Simulation summary

Within r2SCAN, CaNiP2 (I-4m2) is found to have a color coordinate L* of 64, a redness (a*) of 9, a CIELAB yellow-blue coordinate b* of 0.00 and a C*ab of 9.
Within r2SCAN, La4PtCu3 (Pmm2) is found to have a Js of 0.015 T and a Fermi-level spin polarization of -3 %.
Pb2Ge(SeO3)4 (P21/c) (for T = 600 K) was studied in r2SCAN, where its lattice thermal conductivity (kL) equals 0.98 W m-1 K-1, its lattice thermal conductivity without isotope scattering equals 0.98 W m-1 K-1, its lattice thermal conductivity κL for 100 nm grains equals 0.90 W m-1 K-1, its thermal diffusivity α (lattice only) equals 0.38 mm²/s, its ρc_v equals 2.60 MJ/(m³ K) and its heat-capacity-weighted relative anharmonic linewidth (% of phonon frequency) equals 5.7.
KTlAl2Br8 (R-3) was studied in r²SCAN+rVV10, where its valence-band separation Ev1 − Ev2 equals 0.00 eV.
YNi3Ga2 (P-62m) was studied in r2SCAN, where its ⟨V_Bader⟩(Y) equals 14.7 Å3, its ⟨V_Bader⟩(Ni) equals 14.4 Å3 and its ⟨V_Bader⟩(Ga) equals 15.3 Å3.
Within r²SCAN+rVV10, Mg3MnTe4 (Pmn21) is found to have a ratio of bulk to shear moduli (K/G) of 3.21, a longitudinal wave velocity of 3.73 km s⁻¹, a transverse elastic wave velocity vt of 1.75 km s⁻¹, a Debye-averaged speed of sound of 1.97 km s⁻¹, a TD of 183 K and a minimum lattice thermal conductivity of 0.39 W m-1 K-1.
Ag3BiS3 (R3c) was studied in r²SCAN shifted to the HSE06 gap, where its zero-frequency electronic refractive index equals 2.85, its electronic part of the relative permittivity (εel) equals 8.15, its real part of the complex refractive index at 589 nm equals 3.25, its birefringence Δn at long wavelengths equals 0.062, its birefringence value (Δn) at λ = 589 nm equals 0.108 and its direct-transition absorption onset at α = 1 × 10⁴ cm⁻¹ equals 2.39 eV.
Within r2SCAN, Mg2ZnO3 (Cmc21) is found to have a Kurtz–Perry effective second-harmonic generation coefficient dKP of 1.77 pm/V, a largest nonlinear optical coefficient d with fundamental and second harmonic polarised in the same direction of 4.13 pm/V and a Miller coefficient of 0.173 pm/V.
Rb4KPd3F12 (Im-3m) was studied in r2SCAN, where its net magnetic moment μ equals 0.00 μB/atom.
Within r2SCAN, Ga5PAsSb3 (R3m) (ε = +1.5% along [11-20], all other strain components zero) is found to have a lowest optical phonon frequency at Γ (imaginary shown as negative) of 37.53 1/cm.
NaYPuBr6 (P-31c) was studied in r²SCAN+rVV10, where its average volume per atom equals 32.7 A^3/atom.
Li2SO4·H2O (P21) was studied in r²SCANh, where its a equals 5.445 Å, its b-axis lattice constant equals 4.810 Å, its length of lattice vector c equals 8.118 Å and its angle between the a and c axes equals 107.09 °. In experiments on it, a = 5.455, b = 4.869, c = 8.176 Å (diffraction, on the paper's own axes).
Cd2ZnTe2Se (Cmc21) was studied in HSE06+D3, where its calculated bandgap equals 1.85 eV.
Within r²SCAN+rVV10 with HSE06 band edges, Im-3m Ta(110) on P63mc InN(10-10) (remark: this method failed a lab check: a barrier's change between two metals on one substrate) is found to have an electron Schottky barrier of -0.635 eV and a hole Schottky barrier of 1.32 eV.
NaMgCuH4 (P21/m) was studied in r2SCAN, where its hole effective mass along the b axis equals 0.88 m0, its valence-band hole effective mass at an angle of 3° to a equals 1.3 m0 and its hole effective mass at 3° from the normal to the ab plane equals 2.0 m0.
Within r2SCAN, Rb2GdGaSi4O12 (C2/c) is found to have a density of states effective mass for electrons of 0.54 m0, a conduction band effective density of states Nc at room temperature of 1e+19 cm⁻³, an energy difference from the first conduction band to the next with the same spin of 0.23 eV, a hole mass of 16 m0, a m*_DOS,h of 11 m0 and a valence-band effective DOS at room temperature of 8.7e+20 cm⁻³.
Within r2SCAN, ZnSnAsP (Cc) is found to have a ratio of bulk to shear moduli (K/G) of 1.71, a longitudinal wave velocity of 4.89 km s⁻¹, a transverse elastic wave velocity vt of 2.80 km s⁻¹, a Debye-averaged speed of sound of 3.11 km s⁻¹, a TD of 322 K and a minimum lattice thermal conductivity of 0.70 W m-1 K-1.
Within r2SCAN, Mn3Ni2RhP3 (Amm2) is found to have a per-atom electron population of the occupied P(3p) states of 3.9 and a centroid of the occupied P 3p PDOS (EF = 0) of -5.44 eV.
C12H16N4Na (C2/c) was studied in r²SCAN+rVV10, where its E(VB) − E(VB−1) in the spin channel of the valence-band maximum equals 0.00 eV.
Within r²SCAN + spin-orbit coupling, CoNi5Pt2 (C2/m) is found to have a spin contribution to the magnetization of 0.82 T.
C10H20O2 (P21) was studied in r²SCAN+rVV10 shifted to the HSE06 gap, where its direct-transition absorption onset at α = 1 × 10⁴ cm⁻¹ equals 7.22 eV, its calculated energy difference ΔE (absorption onset minus band gap) equals 0.01 eV, its direct-transition absorption onset at α = 10 × 10⁴ cm⁻¹ equals 8.20 eV, its direct absorption coefficient at 589 nm equals 0.00 per μm and its ideal solar cell efficiency for a 0.5 μm thick absorber with direct absorption only equals 0.0 %.
Within r2SCAN, Sc2RuSi2 (P4/mbm) is found to have an Im ε_inter at ħω = 3 eV of 12 and an Im ε_inter at ħω = 5 eV of 8.7.
Within PBE, Zr2SnC MAX phase is found to have an average volume per atom of 18.2 A^3/atom.
CsICl2 (R-3m) was studied in r²SCAN+rVV10 shifted to the HSE06 gap, where its calculated energy difference ΔE (absorption onset minus band gap) equals 0.33 eV, its direct-transition absorption onset at α = 10 × 10⁴ cm⁻¹ equals 5.15 eV, its direct absorption coefficient at 589 nm equals 0.00 per μm and its ideal solar cell efficiency for a 0.5 μm thick absorber with direct absorption only equals 0.8 %.
Nb2CuSn (P4/mmm) was studied in r2SCAN, where its lowest optical phonon frequency at Γ (imaginary shown as negative) equals 126.5 1/cm, its ab-plane electron-phonon resistivity at room temperature equals 15.71 μΩ cm, its c-axis ρe-ph at room temperature equals 18.97 μΩ cm and its electron mean free path at room temperature equals 8.660 nm.
amorphous B33Si31Ca27Al9 oxide was studied in r2SCAN (remark: a learned potential made the glass), where its zero-frequency dielectric constant equals 6.440.
Within HSE06, HgCd4F10 (R-3m) is found to have a calculated bandgap of 4.08 eV.
Mg3WPd12 (P4/mmm) was studied in r2SCAN, where its 5d-projected local density of states at the Fermi level per eV per tungsten atom equals 0.72 and its 4d-projected local density of states at the Fermi level per eV per palladium atom equals 0.66.
AgBiOSe (P4/nmm) (+1.5% (110) biaxial strain) was studied in LDA, where its calculated minimum direct energy gap equals 0.407 eV.
Within r2SCAN, SrY4S5 (C2/m) is found to have an elastic modulus c46 of -24.3 GPa.
Within r²SCAN+U, ZnNi2WO6 (R3) is found to have an electron eff. mass (ab plane) of 3.7 m0 and a c-axis electron effective mass of 12 m0.
Within PBEsol, V2CrMo3Mn6 (I4mm) is found to have a formation energy from the elements of -0.04 eV atom⁻¹.